1. Ge₂Ni₄Si₂Zr₃ (No. 71), (010) in-plane biaxial strain of +3%, no out-of-plane cell relaxation: r²SCAN-L theoretical band gap 0.00 eV
2. Lu₀.₁₂₅Bi₀.₈₇₅VO₄ (No. 141), random-alloy phase: HSE06 theoretical band gap 3.88 eV
3. sodium dipotassium citrate (No. 2): r²SCAN+rVV10 theoretical band gap 4.95 eV
4. kesterite Cu₂GeTe₄Zn, +2% axial strain along [100] at fixed cross-section: HISS+SOC theoretical band gap 0.75 eV
5. ISSc (No. 59), after r2SCAN+rVV10 structural relaxation: HSE06 with spin-orbit coupling theoretical band gap 2.47 eV
6. hafnium tungstate (No. 12): GW (G₀W₀@r²SCAN) theoretical band gap 5.85 eV
7. AuPd₂Pt (No. 123), using the Pd₂CoAu cell parameters: HSE06 theoretical band gap 0.00 eV
8. Ag₂Pt₃Sr (No. 191): HSE06 theoretical band gap 0.00 eV
9. AsCaO₆Sb (No. 149): evGW0@r²SCAN theoretical band gap 6.05 eV
10. Br₈Ga₂KNa (No. 148): HSE06 theoretical band gap 4.76 eV
11. BaAg2GeS4 (I-42m): DD-RSH-CAM with spin-orbit coupling theoretical band gap 2.17 eV [measured: optical gap 2.02 eV (at room temperature, by diffuse reflectance, on a polycrystalline sample)]
12. O₄SnTi (No. 109): TPSSh theoretical band gap 2.82 eV
13. CdSnO3 (Pnma): HSE06 theoretical band gap 2.57 eV [measured: band gap 3.0 eV (powder)]
14. MgSn₅ (No. 187): r²SCAN+rVV10 theoretical band gap 0.00 eV
15. ClNSi (No. 29): HSE06 theoretical band gap 6.94 eV
16. MoGeP (P4/nmm): revTPSS theoretical band gap 0.00 eV
17. Dy₄MgRh (No. 216): r²SCAN (remark: 4f levels left out) theoretical band gap 0.00 eV
18. Al₄NiRh (No. 139), using the Mg₄RhNi cell parameters: r²SCAN theoretical band gap 0.00 eV
19. seligmannite AsCuPbS₃, using the r²SCAN-relaxed structure: an optimally tuned hybrid with spin-orbit coupling theoretical band gap 1.36 eV [measured: band gap 1.33 eV (295 K)]
20. Ag₂GeMgS₂Se₂ (No. 42): B1WC theoretical band gap 1.43 eV
21. Cd6Te5Se (P31m): B1WC theoretical band gap 1.43 eV
22. As₂Bi₃Ga₃In₂ (No. 44): WC theoretical band gap 0.00 eV
23. Ba₉F₂Hf₆O₂₃Sc₂ (No. 119): HSE06 theoretical band gap 5.04 eV
24. BaSn3Sb2 (C2/m): HSE06 theoretical band gap 0.00 eV
25. GeMg₃O (No. 221): r²SCAN+D3(BJ) theoretical band gap 0.00 eV
26. Li2Mg3Ge2Se8 (P-4): HSE06 theoretical band gap 2.65 eV
27. In₃PdSr₂ (No. 8): HSE06 theoretical band gap 0.00 eV
28. Zn2Pt3 (R-3m): r²SCAN theoretical band gap 0.00 eV
29. As₃BiLa₂Pd₄ (No. 115): HSE06 theoretical band gap 0.00 eV
30. As₂BaHfO₈ (No. 12), P = 16 GPa: HSE06 theoretical band gap 5.71 eV
31. GaHf₂O₆Rb (No. 123), P = 5 GPa: HSE06@PBE theoretical band gap 3.37 eV
32. BaPb₃S₆Sr₂ (No. 12): LDA theoretical band gap 1.57 eV